crystal & symmetry & method & isotropic shear modulus [GPa] & isotropic Young's modulus [GPa] & isotropic Poisson ratio ν & elastic tensor component C$_{11}$ [GPa] & elastic tensor component C$_{12}$ [GPa] & elastic tensor component C$_{13}$ [GPa] & measured \\
\hline
cubic cadmium telluride & - & vdW-DF-cx & 13.0 & 35.1 & 0.354 & 50.1 & 35.0 & 35.0 & shear modulus = 14.2 GPa, Young's modulus = 37 GPa (zincblende), Poisson's ratio = 0.41 (zincblende), C11 = 53.3 GPa (zinc blende), C12 = 36.1 GPa \\
cerium hexaboride & Pm$\bar{3}$m, #221 & PBEsol & 121 & 297 & 0.223 & 503 & 16.8 & 16.8 & C11 = 473 GPa (CsCl-type), C12 = 16 GPa (single crystal, 200 K, ultrasonic) \\
cubic strontium germanate & - & HSE06+D3 & 146 & 355 & 0.215 & 362 & 130 & 130 & - \\
dwornikite (NiSO$_4$·H$_2$O) & - & r²SCAN+D3 & 32.3 & 84.4 & 0.306 & 174 & 74.2 & 43.6 & - \\
BaMgF4 & Cmc21 & PBE0 & 31.6 & 80.7 & 0.279 & 135 & 35.1 & 66.4 & shear modulus = 33.18 GPa (orthorhombic, 293 K, Hill average of single-crystal constants, ultrasonic pulse), Poisson's ratio = 0.269 (orthorhombic, 293 K, Hill average of single-crystal constants, ultrasonic pulse) \\
chalcopyrite zinc tin arsenide & I$\bar{4}$2d, #122 & PBE+D3 & 31.5 & 80.4 & 0.275 & 86.0 & 46.5 & 45.9 & Young's modulus = 97.7 GPa \\
perovskite sodium magnesium fluoride & Pnma, #62 & revPBE+D3 & 42.2 & 105 & 0.242 & 130 & 38.8 & 45.7 & shear modulus = 46.7 GPa (orthorhombic perovskite, single crystal, 298 K, isotropic average) \\
orthorhombic lanthanum gallate & Pnma, #62 & HSE06 & 89.5 & 230 & 0.285 & 269 & 111 & 114 & - \\
hexagonal close-packed terbium & - & rev-vdW-DF2 & 24.2 & 60.9 & 0.258 & 73.4 & 23.1 & 25.0 & shear modulus = 22.8 GPa (hcp), Young's modulus = 57.5 GPa (low reliability), Poisson's ratio = 0.261, C11 = 69.24 GPa (α, close-packed hexagonal, single crystal, 300 K), C12 = 25 GPa (hexagonal, single crystal, 298 K), C13 = 21.79 GPa (α, close-packed hexagonal, single crystal, 300 K) \\
tetragonal tungsten disilicide & - & rVV10 & 186 & 430 & 0.159 & 406 & 110 & 87.7 & shear modulus = 204 GPa, Young's modulus = 438 GPa (tetragonal), Poisson's ratio = 0.14, C11 = 442.8 GPa, C12 = 121.7 GPa, C13 = 81 GPa \\
gray arsenic & R$\bar{3}$m, #166 & AM05 & 39.0 & 93.7 & 0.200 & 145 & 42.3 & 27.2 & Young's modulus = 39 GPa, C11 = 130 GPa (trigonal, single crystal, 298 K), C12 = 30.3 GPa (trigonal, single crystal, 298 K), C13 = 62.3 GPa (α-As) \\
monticellite (CaMgSiO4) & Pnma & revPBE & 51.2 & 129 & 0.264 & 134 & 64.2 & 48.2 & shear modulus = 55.2 GPa (monticellite (olivine), single crystal, 298 K, isotropic average) \\